| Formula | Space group | System | Functional | Bulk modulus [GPa] | experiment |
|---|---|---|---|---|---|
| LiTaOsSn | F-43m, cubic | - | r2SCAN | 188 | - |
| FeRu5Ga4 | P4/mmm | - | r2SCAN | 229 | - |
| Sn5F12 | P21/c | - | r2SCAN | 12 | - |
| LaBi2Cu2O4Te2 | I4/mmm | - | r2SCAN+rVV10 | 66 | - |
| Ga2S2Te | Cc, monoclinic | - | LDA | 34 | - |
| La2YAs3 | P-3m1 | - | r2SCAN+rVV10 | 75 | - |
| AuGe | P63/mmc, hexagonal | - | r2SCAN | 100 | - |
| cubanite (CuFe2S3) | Pnma | - | RPBE | 57 | bulk modulus 55 GPa (orthorhombic cubanite, single crystal, 300 K, single-crystal XRD compression) |
| V2PtGa | P4/mmm, tetragonal | - | r2SCAN | 166 | - |
| BaSrPdGa | R3m, rhombohedral | - | r2SCAN+rVV10 | 20 | - |
| SrAu2O4 | I41/a, tetragonal | - | r2SCAN | 109 | - |
| Cd2Hg2SeTe3 | Pm | - | PBEsol | 43 | - |
| CaNiP4O12 | C2/c, monoclinic | - | r2SCAN+U | 56 | - |
| BaMo(PO4)2 | P-1, triclinic | - | r2SCAN+U | 66 | - |
| SrMgCo(PO4)2 | P-1, triclinic | - | r2SCAN+U | 81 | - |
| CeNiC2 | Amm2, orthorhombic | - | r2SCAN+D3 | 145 | - |
| Ta5Sb4 | I4/m | - | r2SCAN | 111 | - |
| Ni2PdSb6 | P-31m | - | r2SCAN | 92 | - |
| ZnTlAlS3Te | P1, triclinic | - | PBEsol | 40 | - |
| Li2TlP | Fm-3m, cubic | - | MACE-MPA-0 (machine-learned potential) | 48 | - |
| BeAg2SiS4 | P1, triclinic | - | PET-OMAD-S (machine-learned potential) | 72 | - |
| HfAu4Zn | C2/m, monoclinic | - | r2SCAN | 148 | - |
| Tl4PbTe3 | I4/mcm, tetragonal | - | r2SCAN+rVV10 | 33 | - |
| MnPd2 | Cmcm, orthorhombic | cell parameters taken from MnFe2 | MACE-MPA-0 (machine-learned potential) | 673 | - |
| VOF3 | Pc, monoclinic | - | r2SCAN+rVV10 | 22 | - |
| Mg7Ni2Mn7O16 | P-42m, tetragonal | - | r2SCAN+U | 168 | - |
| Ba3S2 | R-3m, rhombohedral | - | r2SCAN+rVV10 | 26 | - |
| BaMgO2 | P3121, trigonal | - | r2SCAN | 86 | - |
| Sr5MnN5 | C2/m, monoclinic | - | r2SCAN | 48 | - |
| HfMnCoPt | Pmmm, orthorhombic | - | PET-OMat-S (machine-learned potential) | 158 | - |
| Ti6RhAs2 | P-62m, hexagonal | - | r2SCAN | 150 | - |
| PtGeTe4 | C2/m | - | r2SCAN+rVV10 | 55 | - |